| compound | symmetry | system | functional | remark | result | observed |
|---|---|---|---|---|---|---|
| HfTe<sub>4</sub>Cl<sub>6</sub> | P-1 | - | r2SCAN+rVV10 | - | volume 30.5 A^3/atom | volume = 30.88 Å³/atom (diffraction) |
| GdCdSn2 | P4/mmm | - | DFT-r2SCAN | - | calculated band gap with SOC 0.00 eV | - |
| lanthanum niobium oxide LaNb<sub>2</sub>O<sub>6</sub> | Pmma | - | DFT-r2SCAN | - | difference in %R between polarizations (λ = 633 nm) 6 points | - |
| YCuS2 | P3m1 | - | DFT-r2SCAN | - | r2SCAN-calculated gap in the absence of spin-orbit effects 1.58 eV | - |
| hexagonal Si<sub>3</sub>N<sub>4</sub>(11-20)/tetragonal GeO<sub>2</sub>(100) junction | - | - | r2SCAN+rVV10 with HSE06 band edges | - | valence band offset of Si<sub>3</sub>N<sub>4</sub> with respect to GeO<sub>2</sub> 0.17 eV; conduction band offset of Si<sub>3</sub>N<sub>4</sub> with respect to GeO<sub>2</sub> 2.21 eV | - |
| KCr(SeO<sub>4</sub>)<sub>2</sub> | C2/m | - | DFT-r2SCAN | - | formation enthalpy -1.31 eV atom⁻¹ | - |
| Hf<sub>3</sub>TiSe<sub>5</sub>Te<sub>3</sub> | P3m1 | - | rev-vdW-DF2 | - | D(E) averaged from about 0.4 eV below to about 0.4 eV above E<sub>F</sub> 0.285 states/eV per atom | - |
| Ba2SrSb2 | P4/mbm | - | r2SCAN+rVV10 | - | ω<sub>p</sub> 0.60 eV; rms electron group velocity at E<sub>F</sub> 2.95 ×10⁵ m/s; product of electrical resistivity ρ and carrier mean free path λ 426 ×10⁻¹⁶ Ω m²; smallest intraband plasma frequency 0.37 eV; Drude plasma energy (maximum over directions) 0.90 eV; resistivity × MFP along the best axis 205 ×10⁻¹⁶ Ω m² | - |
| Sr<sub>3</sub>Cu<sub>4</sub>Ga<sub>2</sub> intermetallic | C2/m | - | DFT-r2SCAN | - | B<sub>0</sub> 50 GPa | - |
| CoNiCuAl<sub>2</sub> intermetallic | P3m1 | - | BLYP | - | D(E) averaged from about 0.4 eV below to about 0.4 eV above E<sub>F</sub> 0.577 states/eV per atom | - |
| GeSiC | P3m1 | at 3 GPa | PET-OMat-S (machine-learned potential) | - | lowest ω<sub>opt</sub>(Γ) (< 0 if imaginary) 98.92 1/cm | - |
| Sc<sub>4</sub>C<sub>2</sub>Bi | R-3m | - | DFT-r2SCAN | - | optical reflectivity R at 450 nm 36 %; optical reflectivity R at 550 nm 43 %; optical reflectivity R at 633 nm 45 %; optical reflectivity R at 650 nm 44 % | - |
| α-quartz SiO2 | P3221 | C on O's site next to interstitial F | DFT-r2SCAN | C_O–F_i(+3) can rearrange into a lower defect; C_O–F_i(+3) may not be converged; C_O–F_i can rearrange into a lower defect; the host may rearrange around C_O–F_i(+3) | charge-state transition level (3+/+) referenced to the VBM 0.25 eV | - |
| In<sub>3</sub>GaP<sub>2</sub>Sb<sub>2</sub> | R3m | neutral vacant In site (next to 4 P), 32-atom simulation cell | HSEsol | - | D(E) averaged from about 0.4 eV below to about 0.4 eV above E<sub>F</sub> 0.232 states/eV per atom | - |
| In<sub>6</sub>Se<sub>3</sub>S<sub>2</sub> | R-3m | T = 300 K | r2SCAN+rVV10 | metallic, and in good metals electrons carry most of the heat; the lattice part leaves out scattering by electrons, so may be too high | κ<sub>ph</sub> ∥ a 0.80 W/(m K); κ<sub>L</sub>,b 0.80 W/(m K); phonon thermal conductivity parallel to c 0.41 W/(m K) | - |
| strontium vanadium oxide SrV<sub>10</sub>O<sub>15</sub> | Cmce | - | r2SCAN+U | - | average on-site IFC (Sr) 31 N/m; average on-site IFC (V) 296 N/m; average on-site IFC (O) 208 N/m | - |
| FeIrO4 | P2/c | - | r2SCAN+U | - | ρλ along the worst axis 54.0 ×10⁻¹⁶ Ω m²; spin polarization of the current 43 % | - |
| WCoCuAl intermetallic | P4mm | - | SOGGA | - | volume 12.5 A^3/atom | - |
| InS (indium monosulfide) | I4/mmm | conduction-band electrons | HSE06 + spin-orbit coupling | - | peak τ-scaled power factor σS²/τ at 300 K 9.7 ×10¹⁰ W/(m K² s); peak τ-scaled power factor σS²/τ at 600 K 30 ×10¹⁰ W/(m K² s); peak τ-scaled power factor σS²/τ at 900 K 53 ×10¹⁰ W/(m K² s) | - |
| copper mercury aluminum telluride CuHg<sub>2</sub>AlTe<sub>4</sub> | Pmn2<sub>1</sub> | uniaxially strained by -3% along [100] | DFT (LDA) | doubtful: the gap is so narrow that the bands may be crossed or inverted | calculated band gap 0.05 eV | - |
| MnH2S2 | C2/m | - | r2SCAN+rVV10 | - | m<sub>e</sub>*[010] 0.41 m_0; electron effective mass along the a axis 16 m_0 | - |
| cerium iridium silicide CeIr<sub>3</sub>Si<sub>2</sub> | Imma | - | DFT-r2SCAN | - | saturation magnetization 0.097 T; spin polarisation at the Fermi level 66 % | - |
| Ba<sub>3</sub>Sb<sub>2</sub>O<sub>6</sub> | C2/m | - | r2SCAN + spin-orbit coupling | - | spin splitting of the valence band 0.00 meV; valence-band spin-splitting coefficient α 0.00 eV Å; energy separation of the spin-split conduction bands 0.00 meV; conduction-band spin-splitting constant α 0.00 eV Å | - |
| lanthanum tin fluoride La<sub>2</sub>SnF<sub>8</sub> | C2/m | - | DFT-r2SCAN | - | La–F nearest-neighbor distance 2.38 Å; Sn–F nearest-neighbor distance 2.46 Å | - |
| V<sub>2</sub>Rh<sub>3</sub>Pt<sub>4</sub> intermetallic | C2/m | - | DFT-r2SCAN | - | ρλ along the worst axis 15.7 ×10⁻¹⁶ Ω m²; spin polarization of the current 18 % | - |
| scandium tungsten nitride ScW<sub>2</sub>N<sub>4</sub> | Pnnm | (501) surface | DFT-r2SCAN | - | E<sub>vac</sub> − E<sub>F</sub> 3.94 eV | - |
| C<sub>16</sub>H<sub>14</sub>N<sub>6</sub>O | P-1 | - | r2SCAN+rVV10 shifted to the HSE06 gap | - | refractive index in the long-wavelength limit 1.74; optical dielectric constant 3.04; n(589 nm) 1.78; zero-frequency electronic birefringence Δn(0) 0.101; birefringence at 589 nm 0.118; Abbe number 28 | - |
| TiV<sub>3</sub>O<sub>7</sub> | P1 | randomly mixed alloy | r2SCAN+U | - | mixing energy -26.1 meV/atom; Ω (regular solution model) -0.382 eV per shared site; net spin magnetization 0.45 μ_B/atom; calculated density 4.57 g/cc; excess volume relative to Vegard's law 0.0 % | - |
| ottemannite Sn2S3 | Pnma | - | r2SCAN+rVV10 | - | conduction-band effective mass 0.66 m_0 | - |
| Ti3VC4 | Cmmm | - | DFT-r2SCAN | - | B<sub>0</sub> 278 GPa | - |
| C<sub>22</sub>H<sub>20</sub>CdN<sub>6</sub>O<sub>10</sub> | P-1 | - | r2SCAN+rVV10 | - | m<sub>h</sub>* (∥ a) 0.78 m_0 | - |
| Na2ScTiO4 | P2/m | - | optPBE-vdW | - | spin polarisation near the Fermi level 89.72 %; largest on-site spin moment 0.765 Bohr magnetons | - |